crystal; symmetry; case; theory; remark; result; observed
C11H6O4; P-1; -; r²SCAN+rVV10 shifted to the HSE06 gap; -; "n(589 nm) at 36° from the b axis 1.53; principal index of refraction at λ = 589 nm with vibration direction 52° from c 2.06; refractive index for 589 nm light polarised at an angle of 14° to the a-axis 2.19"; -
monoclinic CrSbS3; P21/m; -; HSE06; -; theoretical bandgap energy 0.9 eV; CrSbS3 (Pnma): band gap 0.9 eV (resistivity against temperature)
cubic C14H24Cl12MnN8Nb6; Fm-3m; -; r²SCAN+rVV10; -; "3d-projected electron count per Mn site in the occupied bands 5.2; occupied Mn 3d band centre relative to the VBM -1.72 eV; 4d-projected electron count per Nb site in the occupied bands 3.7; occupied Nb 4d band centre relative to the VBM -3.26 eV; 2p-projected electron count per C site in the occupied bands 2.8; occupied C 2p band centre relative to the VBM -5.99 eV"; -
Pb4CdS5; I4/m; -; PBEsol; -; volume 25 Å³ per atom; -
Rb2Te3; Pnma; Br on Te's site, site 4c at 0.01 0.25 0.7; r²SCAN+rVV10 with HSE06 band edges; -; "N_unpaired (q = +1) 0.00; N_unpaired (q = 0) 1; N_unpaired (q = -1) 0.00"; -
tetragonal RbAcTe4; P4/nbm; -; r²SCAN+rVV10; -; heat of formation -1.2 eV atom⁻¹; -
Cs2Rb3Br3F2; I4/mmm; -; r²SCAN+rVV10; -; "2p-projected electron count per F site in the occupied bands 5.9; occupied F 2p band centre relative to the VBM -1.22 eV"; -
monoclinic LiTlHPO3; C2; missing hydrogen atom; r²SCAN+rVV10 with HSE06 band edges; -; "(+1/−1) level relative to the valence band maximum 3.01 eV; (+1/−1) level's depth below the conduction band minimum 2.13 eV; (−1/−2) level relative to the valence band maximum 4.81 eV; (−1/−2) level's depth below the conduction band minimum 0.33 eV; (−2/−3) level relative to the valence band maximum 4.93 eV; (−2/−3) level's depth below the conduction band minimum 0.21 eV"; -
rhombohedral ZrCl; R-3m; -; r²SCAN+rVV10; -; "imaginary part of the interband dielectric function at 0.5 eV 9.4; imaginary part of the interband dielectric function at 0.75 eV 6.8; imaginary part of the interband dielectric function at 1 eV 5.8; imaginary part of the interband dielectric function at 1.25 eV 5.3; imaginary part of the interband dielectric function at 1.5 eV 6.4; imaginary part of the interband dielectric function at 2 eV 6.7"; -
triclinic C14H12N2O5; P-1; -; r²SCAN+rVV10; -; "2p-projected electron count per N site in the occupied bands 3.3; occupied N 2p band centre relative to the VBM -5.17 eV"; -
tetragonal FeNi6Al; P4/mmm; -; r2SCAN; -; "fractional change in magnetic moment per fractional change in volume 0.54; bulk modulus of elasticity 206 GPa"; -
monoclinic La2S3; C2/m; -; r²SCAN+rVV10; -; minimum La–S interatomic distance 2.85 Å; -
IrAsTe; Pmn21; -; r2SCAN; without LO-TO splitting; ω_max(Γ) 269 cm^-1; -
trigonal SrPbMgH6; P3m1; -; N12; -; CBM effective mass 0.27 m_e; -
tetragonal TiFePd14; P4/mmm; -; r²SCAN + SOC; -; spin contribution to the magnetization 0.26 T; -
(11-21)-oriented trigonal Rb2LiRuH6 surface; P-3m1; -; r2SCAN; may be polar; surface energy σ 0.3 J m-2; -
Nd3Ti3O8Se2; P21/m; -; r²SCAN+U shifted to the HSE06 gap; 4f levels left out; "theoretical E_onset − Eg 0.12 eV; direct optical absorption onset E_onset at 10 μm⁻¹ 3.85 eV; 589 nm absorption coefficient due to k-conserving transitions 5.7 per μm; maximum theoretical PV efficiency for a 0.5-micrometer-thick absorber (direct absorption only) 24.1 %"; -
hexagonal Mg15Ga; P-6m2; -; r2SCAN; -; "Vzz(Ga) 0.17 ×10²¹ V/m²; Ga-site field-gradient asymmetry parameter 0.00; magnitude of e²qQ/h at the Ga site 0.718 MHz; highest zero-field quadrupole resonance frequency of the Ga nuclei 0.359 MHz"; -
CoSi2 (111) deposited on NaCl (100); -; -; r²SCAN+rVV10; this method failed a lab check: work of separation; work of separation 0.277 J m-2; -
monoclinic TiNb2C2; C2/c; -; r²SCAN+DMFT at 600 K with a fixed double counting, paramagnetic; -; "Eg (DMFT, paramagnetic) 0.0 eV; correlation-induced mass enhancement calculated with DMFT 1.11; DMFT electronic specific heat coefficient per formula unit 8.8 mJ/(mol K²); instantaneous local moment (DFT+DMFT) 1.689 Bohr magnetons"; -
orthorhombic ZnCrSnS4; Imma; -; r2SCAN; -; "3d-projected electron count per Zn site in the occupied bands 10; mean energy of the filled zinc 3d states measured from the Fermi level -8.19 eV; 3d-projected electron count per Cr site in the occupied bands 4.7; mean energy of the filled chromium 3d states measured from the Fermi level -3.32 eV; 5s-projected electron count per Sn site in the occupied bands 1.5; mean energy of the filled tin 5s states measured from the Fermi level -7.65 eV"; -
LaYSc6; P-6m2; neutral Y interstitial, 24-atom cell, from the pure elements; MS0; doubtful: it includes the strain energy of another functional's geometry; formation enthalpy 1.7 eV; -
monoclinic BaAgBiSe3; P21/m; n-type conduction; r²SCAN + SOC; The undoped crystal's own electrons and holes change the coefficient by 10 μV/K or more up to 10¹⁸ per cm³ at 600 K and up to 10¹⁹ at 900 K, and the second set's often at heavier doping and lower temperature too. Those values hang on the gap, and on giving electrons and holes the same relaxation time. r2SCAN usually makes a gap too narrow. HSE06 gives these bands a gap of 1.00 eV; "Seebeck coefficient S at T = 600 K and doping concentration 1e+18 cm⁻³ -498 μV K⁻¹; Seebeck coefficient S at T = 600 K and doping concentration 1e+19 cm⁻³ -325 μV K⁻¹; Seebeck coefficient S at T = 600 K and doping concentration 1e+20 cm⁻³ -136 μV K⁻¹; Seebeck coefficient S at T = 600 K and doping concentration 1e+21 cm⁻³ -18 μV K⁻¹"; -
cubic K2NbRuO6; Fm-3m; -; rev-vdW-DF2; -; average DOS within approximately ±0.4 eV of the Fermi level 0.497 states/eV per atom; -